DFT results

WRh5Zn4 intermetallic in P4/mmm was studied in r2SCAN meta-GGA, where its zz component of the W electric-field-gradient tensor in its principal axis system equals 7.45 ×10²¹ V/m² and its electric field gradient asymmetry η at the tungsten nucleus equals 0.00.
Within r2SCAN meta-GGA, LiIrIn2 in Fm-3m is found to have a net spin moment of 0.00 μ_B/atom.
Bi2O2(TeO3) in P1 (carriers: electrons) was studied in HSE06 hybrid DFT, where its minimum eigenvalue of the electron effective mass tensor at the HSE06 level equals 0.56 mₑ, its largest principal electron effective mass (HSE06) equals 2.45 mₑ, its assured m*_DOS,e (HSE06) equals 0.93 mₑ, its HSE06 Fermi surface complexity factor for electrons equals 1.1, its assured electron complexity factor (HSE06) equals 1.1 and its smallest HSE06-calculated vertical energy difference between the electron band and the next band near the CB edge equals 0.47 eV.
orthorhombic BaSi2 in Pnma was studied in r2SCAN meta-GGA (remark: without LO-TO splitting), where its highest phonon wavenumber at q = 0 (without LO–TO splitting) equals 507 cm⁻¹. When BaSi2 (orthorhombic, Pnma) is measured, the highest zone-centre phonon is 486 cm⁻¹ (film, Raman microscopy).
Within r2SCAN meta-GGA, Ce3AgGeS7 in P63 (temperature: 300 K) is found to have a cubic anharmonic force as a percentage of the harmonic force at classical thermal displacements of 18, a 100 × τ_4ph⁻¹/τ_total⁻¹ for heat-carrying modes of 8 and a Wigner coherence term as a percentage of total κ_L of 11.
Within HSE06 hybrid DFT, Ag2SnTeO6 in C2/m is found to have a computed band gap of 0.95 eV.
Within HSE06 hybrid DFT, M-Nb2O5 is found to have an electronic dielectric constant of 4.45, a n of 2.11, an optical anisotropy Δn of 0.088, a normal-incidence reflectance below the band gap of 0.127 and an electronic polarizability volume of 12.7 Å³ per formula unit. As measured, Nb2O5 (B, C2/c) has a refractive index of 2.64 (at 632.8 nm).
the manganese zinc carbide Mn2ZnC in P63/mmc was studied in r2SCAN meta-GGA, where its rigidity modulus equals 98.2 GPa, its Young's modulus E equals 239 GPa, its Poisson's ratio (μ) equals 0.22, its density equals 6.80 g/cm³, its B equals 141 GPa and its universal elastic anisotropy index equals 0.03.